| Compound | Space group | System | Method | Remark | Formation energy [eV/atom] | measured |
|---|---|---|---|---|---|---|
| tetragonal Y2Ti2GeSi | P4mm, tetragonal | - | PET-OMat-S (machine-learned potential) | - | -0.7 | - |
| monoclinic KSe3 | C2/m, monoclinic | - | r2SCAN | - | -0.5 | - |
| cubic CoNiBeSi | F-43m, cubic | - | BEEF-vdW | - | -0.5 | - |
| rhombohedral KRaCl3 | R-3, rhombohedral | - | r2SCAN+rVV10 | - | -2.6 | - |
| orthorhombic Ag5Al4 | Immm, orthorhombic | - | HSE06 | doubtful: it includes the strain energy of another functional's geometry | 0.0 | - |
| tetragonal La2NiN2 | I4/mmm, tetragonal | - | r2SCAN | - | -1.3 | - |
| monoclinic Ti3GeTe8 | P2, monoclinic | - | optB86b-vdW | doubtful: it includes the strain energy of another functional's geometry | -0.4 | - |
| zincblende CdS | - | - | HSE06 | - | -0.8 | formation enthalpy -148 kJ/mol, or -0.765 eV per atom (at 298 K, by oxide melt solution calorimetry) |
| TaNbMn4 | P-3m1 | - | r2SCAN | - | -0.1 | - |
| orthorhombic GeSi3C3Sn | Pmm2, orthorhombic | - | HSE06 | doubtful: it includes the strain energy of another functional's geometry | 0.2 | - |
| monoclinic SrCuRuO6 | C2, monoclinic | - | r2SCAN+U | - | -1.3 | - |
| C19H11BrN2O3 | P-1 | - | r2SCAN+rVV10 | - | -0.1 | - |
| Mg2SiGeO6 | C2/m | 1 + 1 superlattice | MACE-MPA-0 (machine-learned potential) | - | -2.4 | - |
| rhombohedral RaPb2(CO3)2F2 | R-3m, rhombohedral | - | r2SCAN+rVV10 | - | -2.2 | - |
| InF3 | R-3c | - | vdW-DF2 | - | -2.7 | formation enthalpy -1189 kJ/mol, or -3.081 eV/atom |
| orthorhombic CuMg5O6 | Pmma, orthorhombic | - | r2SCAN+U | - | -2.7 | - |
| orthorhombic Y4AsSb2Se | Imma, orthorhombic | Imma-type order, 62% pairs of dissimilar atoms | PBEsol | - | -1.5 | - |
| cubic K2SnH6 | Fm-3m, cubic | - | r2SCAN | - | -0.1 | - |
| (Mo0.75Co0.25)2B | I4/mcm, tetragonal | statistically disordered mixed crystal | r2SCAN | - | -0.2 | - |
| orthorhombic CsGeH3 | Pnma, orthorhombic | - | r2SCAN | - | -0.2 | - |
| hexagonal La6CuCd2 | P-62m, hexagonal | - | PBEsol | - | -0.2 | - |
| tetragonal Zr2PtGa2 | P4/mbm, tetragonal | - | r2SCAN | - | -0.9 | - |
| CdI2-type VCl2 | - | - | r2SCAN+D4 | - | -1.8 | formation enthalpy -452 kJ/mol (298 K) |
| Sb2TeSe2 | Pnma | - | r2SCAN+rVV10 | - | -0.1 | - |
| monoclinic Tl3Ca2CeSe6 | C2/m, monoclinic | - | r2SCAN+rVV10 | - | -1.4 | - |
| monoclinic Sc8As4S3 | C2/m, monoclinic | - | r2SCAN | - | -1.7 | - |
| tetragonal Nb5In2Sn | I4/mmm, tetragonal | - | OFR2 | doubtful: it includes the strain energy of another functional's geometry | -0.1 | - |
| monoclinic Al2AmCl8 | P2/c, monoclinic | - | r2SCAN+rVV10 | - | -2.1 | - |
| orthorhombic Ni14PtCu | Amm2, orthorhombic | - | r2SCAN | - | 0.0 | - |
| orthorhombic NbWIrCu | Pmm2, orthorhombic | - | BEEF-vdW | - | -0.1 | - |
| tetragonal La9Ga4 | I4/m, tetragonal | - | r2SCAN+D3(BJ)+SOC | doubtful: it includes the strain energy of another functional's geometry | -0.5 | - |
| monoclinic K2B2S7 | C2/c, monoclinic | - | r2SCAN | - | -0.8 | - |